With an estimate of Ce³⁺'s light (PBEsol ΔSCF and a learned potential's force constants), we obtain for α-Sr3(PO4)2 a predicted Stokes shift ΔS of the Ce³⁺ activator of 0.06 eV and an estimated spectral width of each of the two luminescence bands of trivalent cerium at room temperature of 99 meV.
Calculations on YbCu2Si2 (I4/mmm, No. 139) with GGA-PBEsol yield a 300 K nanowire resistivity for a square cross section 8 nm on a side of 16.0 μΩ cm.